U4Tc7Si6 (Im-3m)
functional: r²SCAN
optical absorption per unit volume of a small spherical particle in water between 400 and 700 nm: 9.3 μm²/μm³
optical absorption per unit volume of a small spherical particle in water between 700 and 1350 nm: 2.9 μm²/μm³

La5Ag4Zn(100) (P4/mmm), Ag2Zn (out of Ag4Zn) termination above 5 La and, on the other side, 2 Ag (out of Ag4Zn) termination above 5 La
functional: r²SCAN
surface energy averaged over both terminations: 1.06 J m-2
average isotropic surface stress (positive = tensile): 0.6 N/m

Cs2I4O11 (P21)
functional: HSE
mean atomic volume: 20.0 Å³/atom
experiment: Cs2I4O11 (P21/c): volume = 19.29 Å³/atom (293 K, diffraction)

LaMn2Rh3 (P6/mmm)
functional: r²SCAN
V_zz(La): 4.13 ×10²¹ V/m²
lanthanum electric field gradient (EFG) asymmetry parameter: 0.16
magnitude of the La quadrupole coupling constant: 20.6 MHz
position of the highest-frequency peak in the lanthanum NQR spectrum: 4.40 MHz
V_zz(Mn): -6.05 ×10²¹ V/m²
manganese electric field gradient (EFG) asymmetry parameter: 0.02

Na2CaPbCl6 (R3)
functional: r2SCAN+rVV10 shifted to the HSE06 gap
long-wavelength refractive index: 1.76
electronic part of the relative permittivity (ε_el): 3.11
RI at 589 nm: 1.80
birefringence Δn at long wavelengths: 0.016
589 nm birefringence: 0.017
constringence: 29

In5Ga2P5As2 (R3m), at 2 GPa
functional: HSE
wavenumber of the lowest-lying optical phonon at the Brillouin zone centre (negative if imaginary): 31.35 cm-1

Sc2Zr6AsP3 (Amm2)
functional: TM
remark: doubtful: it includes the strain energy of another functional's geometry
E_form: -1.07 eV/atom

CrFe14Ga (Cmmm)
functional: r²SCAN
V_zz(Cr): 1.61 ×10²¹ V/m²
chromium electric field gradient (EFG) asymmetry parameter: 0.92
magnitude of the Cr quadrupole coupling constant: 5.85 MHz
position of the highest-frequency peak in the chromium NQR spectrum: 3.31 MHz
V_zz(Ga): 1.72 ×10²¹ V/m²
gallium electric field gradient (EFG) asymmetry parameter: 0.88

Sc2AgGa3 (Pmm2)
functional: r²SCAN
remark: metallic, and in good metals electrons carry most of the heat
ratio of bulk to shear moduli (K/G): 1.64
longitudinal wave velocity: 5.16 km/s
transverse speed of sound: 2.99 km/s
average sound speed v_avg: 3.32 km/s
Debye temperature: 377 K
amorphous limit of the lattice thermal conductivity: 0.90 W/m-K

Ca2Ge (Pnma)
functional: r2SCAN0
E_form: -0.73 eV/atom

NaBa3SbO6 (R-3c)
functional: r²SCAN
stiffness coefficient c11: 157 GPa
stiffness coefficient c12: 73.4 GPa
stiffness coefficient c13: 49.1 GPa
stiffness coefficient c33: 158 GPa
stiffness coefficient c44: 39.7 GPa
stiffness coefficient c14: -3.2 GPa

La2RhAu (Amm2)
functional: r²SCAN
K_0: 72 GPa

AgAu5In2 (I4/mmm)
functional: r²SCAN
remark: without LO-TO splitting
maximum zone-center phonon frequency (no LO-TO splitting): 145 cm-1

C8H12ClNO6 (P-1)
functional: r2SCAN+rVV10 shifted to the HSE06 gap
optical absorption edge at 1 μm⁻¹ (direct transitions only): 5.06 eV
calculated onset–gap separation (E_onset − E_gap): 0.03 eV
optical absorption edge at 10 μm⁻¹ (direct transitions only): 5.06 eV
direct absorption coefficient at 589 nm: 0.00 per μm
ideal PCE at 0.5 μm absorber thickness (direct transitions only): 0.0 %

C5H6N6S4 (P-1)
functional: r2SCAN+rVV10
stiffness coefficient c24: 0.7 GPa
stiffness coefficient c25: -0.2 GPa
stiffness coefficient c26: -1.2 GPa
stiffness coefficient c34: -2.6 GPa
stiffness coefficient c35: -1.0 GPa
stiffness coefficient c36: 0.5 GPa

RuPd3Ir2Si3 (Ima2)
functional: r²SCAN
density of states N(E) averaged over approximately E_F ± 0.4 eV: 0.633 states/eV per atom
energy relative to the Amm2 ordering: 2.446 meV per atom